B3LYP run on mullite-type PbAlO(BO3) finished: theoretical band gap E_g = 4.71 eV
r2SCAN+rVV10 run on amorphous Ge20Si16Sb7Se57 (remark: a learned potential made the glass; this method failed its lab check; its conductivities tend to be low) finished: Allen–Feldman thermal conductivity κ_AF at T = 600 K = 0.163 W/(m K)
PBEsol run on rock-salt InAs, -3% [110] uniaxial strain (remark: doubtful) finished: E_strained − E_unstrained = 5.102 meV per atom
r2SCAN+rVV10 run on Pna21 ZnGeN2(010) on I-42d CuBSe2(101) finished: work of separation per unit area = 1.19 J/m2, shortest interfacial contact distance = 1.96 angstrom, interfacial dipole energy = -0.03 eV
r2SCAN+U run on Er8Mn3Mo5O28 (C2, #5) finished: formation energy = -3.00 eV per atom
r²SCAN run on Gd2O2Te (I4/mmm, #139) finished: hull distance = 0.0 meV per atom, cohesive energy (E_coh) = 6.39 eV per atom, density = 7.95 g/cm^3, energy of formation including the spin-orbit interaction = -3.185 eV per atom
r2SCAN+rVV10 with HSE06 band edges run on Dy2O3 (110)/GaGeTe (0001) interface (remark: 4f levels left out) finished: valence band lineup (Dy2O3 measured from GaGeTe) = -1.44 eV, conduction band lineup (Dy2O3 measured from GaGeTe) = 3.24 eV
OFR2 run on Zn3CdHgSeTe4 (Pm, #6), -3% [010] uniaxial strain (remark: doubtful: the gap is so narrow that the bands may be crossed or inverted) finished: theoretical E_g (direct) = 0.021 eV
r2SCAN+U run on CuZnGe2O6 (C2/c, #15) finished: mean Cu spin magnetic moment including the spin polarization it induces = 1 μB
r2SCAN+U run on spinel ZnMn2O4 finished: G = 63.8 GPa, tensile modulus = 169 GPa, Poisson ratio (ν) = 0.32, density = 5.24 g/cm^3, hydrostatic bulk modulus = 154 GPa, A^U = 0.64 [experiment: density = 5.18 g/cm³ (hetaerolite), bulk modulus = 197 GPa (powder, high-pressure X-ray diffraction)]
HSE12 run on Cr2NiCu (P4/mmm), on the lattice of Cr2PtCu finished: theoretical band gap E_g = 0.00 eV
Boltzmann equation in the hybrid HSE06 run on RbCuO (I4/mmm, #139), temperature: 300 finished: HSE06-BTE ⟨κ_l⟩ at 300 K = 1.46 W/(m K), smallest principal value of the HSE06 BTE lattice thermal conductivity tensor at 300 K = 1.45 W/(m K), HSE06 Boltzmann-transport lattice thermal conductivity anisotropy (highest/lowest direction) at 300 K = 1.02, mean phonon Γ/ω (HSE06, 300 K) = 4.1 %, relative coherence contribution to the lattice thermal conductivity at 300 K (HSE06) = 12 %